We ran r²SCAN+rVV10 on PbIn$_{2}$Br$_{8}$ (C2/c) and found that its Bader partial charge averaged over Pb sites is 1.22 e, its Bader partial charge averaged over In sites is 1.46 e and its Bader partial charge averaged over Br sites is -0.52 e.

We ran r²SCAN with spin–orbit coupling on AgCuAl$_{2}$Se$_{4}$ (I$\bar{4}$2m) (remark: The undoped crystal's own electrons and holes change the coefficient by 10 μV/K or more up to 10¹⁸ per cm³ at 900 K, and the second set's often at heavier doping and lower temperature too. Those values hang on the gap, and on giving electrons and holes the same relaxation time. r2SCAN usually makes a gap too narrow. HSE06 gives these bands a gap of 1.68 eV) and found that its Seebeck coefficient S (undoped, DOS scattering, 600 K) is -884 uV/K and its Seebeck coefficient S (undoped, DOS scattering, 900 K) is -575 uV/K.

We ran PBEsol on Cr$_{6}$PdGa (Pm$\bar{3}$) and found that its N(E) within ~0.2 eV of E$_{F}$ is 0.846 states/eV per atom.

When BaMg$_{5}$Sn$_{2}$ (Immm) is calculated with r2SCAN, the ε$_{2}$^inter(3 eV) is 17 and the ε$_{2}$^inter(5 eV) is 3.0.

When HgZn3S3Te (R3m) (-1.6% uniaxial strain along [1-100]) is calculated with Stillinger-Weber (force field), the lowest Γ-point phonon frequency excluding acoustic modes (imaginary reported as negative) is 39.83 1/cm.

We ran r²SCAN with HSE06 band edges on a vanadium vacancy defect in pucherite (bismuth orthovanadate) (under the most favorable growth conditions for the defect) (remark: further charges may be stable) and found that its formation energy ΔE$_{f}$ with the Fermi level at the center of the bandgap is 4.29 eV.

When a film of Rh(111) on Ga$_{2}$O$_{3}$(11$\bar{2}$0) (corundum structure) is calculated with r²SCAN+rVV10, the interface spacing is 1.84 Å.

When nickel tantalate (P4$_{2}$/mnm) is calculated with r2SCAN, the bulk modulus B$_{0}$ is 210 GPa.

We ran HSE06 with spin–orbit coupling on holes in MgTiTeO6 (P-31c) and found that its thermopower at 600 K for a doping level of 1e+18 cm⁻³ is 861 uV/K, its thermopower at 600 K for a doping level of 1e+19 cm⁻³ is 662 uV/K, its thermopower at 600 K for a doping level of 1e+20 cm⁻³ is 464 uV/K and its thermopower at 600 K for a doping level of 1e+21 cm⁻³ is 268 uV/K.

When Cs2IrTe3O12 (C2/m) is calculated with HSE06, the theoretical band-gap energy is 1.3 eV.

We ran r2SCAN on Y$_{3}$CoGa$_{3}$ (C2/m) and found that its partial DOS of Y 4d states at E$_{F}$ per eV and Y atom is 0.73, its partial DOS of Co 3d states at E$_{F}$ per eV and Co atom is 0.82, its partial DOS of Ga 4s states at E$_{F}$ per eV and Ga atom is 0.016 and its partial DOS of Ga 4p states at E$_{F}$ per eV and Ga atom is 0.27.

We ran r2SCAN on CrPt$_{4}$CuGa$_{2}$ (P4/mmm) (remark: metallic, and in good metals electrons carry most of the heat) and found that its bulk-to-shear modulus ratio is 2.99, its v$_{l}$ is 4.44 km/s, its transverse speed of sound is 2.13 km/s, its v$_{m}$ is 2.40 km/s, its Debye temperature is 294 K and its amorphous limit of the lattice thermal conductivity is 0.82 W m-1 K-1.

We ran r2SCAN on SrCaAl (Cmcm) and found that its CIELAB lightness L* is 80, its redness (a*) is 1, its b* is 3 and its colour coordinate C* (CIELAB) is 4.

When magnesium difluoride (P$\bar{6}$2m) is calculated with r2SCAN, the calculated density is 3.73 g/cm³, the E$_{hull}$ (compound itself excluded from the hull) is 250 meV atom⁻¹ and the cohesion energy is 4.74 eV/atom. Experiment gives MgF2 (P42/mnm) a density of 3.127 g/cm³ (298 K) and a cohesive energy of 1471 kJ/mol (atomization energy of the solid).

We ran r2SCAN on Sc4SbN2S (P-6m2) and found that its width of the energy range where the principal components of Re ε differ in sign is 0.37 eV and its mean imaginary part of the interband dielectric function from 800 to 2500 nm is 30.

We ran r²SCAN+U on CaLaMo$_{2}$O$_{6}$ (Pm) and found that its effective hole mass m$_{h}$ parallel to [101] is 2.4 m₀, its hole mass along the b-axis is 20 m₀ and its hole effective mass m$_{h}$* at 2° to the [10$\bar{1}$] axis is 38 m₀.

We ran r2SCAN on ZnNi5 (Cmmm) (-3% uniaxial strain along [100]) and found that its N(E) within ~0.2 eV of E$_{F}$ is 0.929 states/eV per atom, its spin polarization near the Fermi level is -60.61 % and its maximum local spin moment is 0.553 Bohr magnetons.

We ran HSE06 on a H interstitial in ordered Mg$_{0.8}$Hg$_{0.2}$S (R3m) and found that its transition level ε(1+/1−) measured from the VBM is 1.66 eV and its transition level ε(1+/1−) measured down from the CBM is 0.62 eV.

We ran r²SCAN+rVV10 on cubic Laves phase cerium dialuminide and found that its volume per atom is 21 Å³/atom. Measurements on it find a volume of 21.74 Å³/atom (diffraction).

When CuMg3O4 (Cmmm) is calculated with r²SCAN+U, the Curie–Weiss temperature is -16 K.

When Lu$_{2}$RuNi$_{3}$ (R$\bar{3}$m) (ε$_{biax}$ = -3.6% in the (10$\bar{1}$0) plane, all other strains zero) is calculated with PET-OMat-S (machine-learned potential), the lowest Γ-point phonon frequency excluding acoustic modes (imaginary reported as negative) is 103.2 1/cm.

When C₂H₄AgN₅O₅ (Cc, #9) is calculated with HSE06, the theoretical E$_{g}$ (direct) is 4.67 eV and the theoretical band gap including spin-orbit coupling is 4.53 eV.

When Ni$_{9}$Ge$_{2}$S$_{2}$ (I$\bar{4}$m2) is calculated with r2SCAN, the mean Bader atomic volume of nickel is 10.8 Å^3, the mean Bader atomic volume of germanium is 12.5 Å^3 and the mean Bader atomic volume of sulfur is 16.8 Å^3.

We ran r2SCAN on the (01-12) surface of rhombohedral K2Sn2O3 (R-3m) (ending in Sn2O2 over K2O, from the bulk band edges) and found that its surface ionization potential (IP) is 3.6 eV.